Computed values

| Compound | Symmetry | measured | Functional | Calculated band gap Eg [eV] |
|---|---|---|---|---|
| Cd2ZnGe | F-43m | - | r2SCAN | 0.00 |
| ZnBe2O3 | Cc, monoclinic | - | GW (G0W0@r2SCAN) | 6.59 |
| Al2SiO2N2 | P2/m | Al2SiO2N2 (beta-sialon, P63/m): band gap = 5.0 eV (ceramic) | HSE06 | 5.02 |
| Rb2Ga2As2O7 | P-3m1 | - | HSE06 | 5.54 |
| potassium yttrium double sulfate | C2, monoclinic | - | HSE06 | 7.37 |
| TlAs | P212121 | - | HSE06 | 0.48 |
| ordered ZnS0.5Se0.5 | Pmn21, orthorhombic | - | revPBE | 1.49 |
| Sillén-type BaBiO2Br | Cmcm, orthorhombic | - | HSE06 | 4.25 |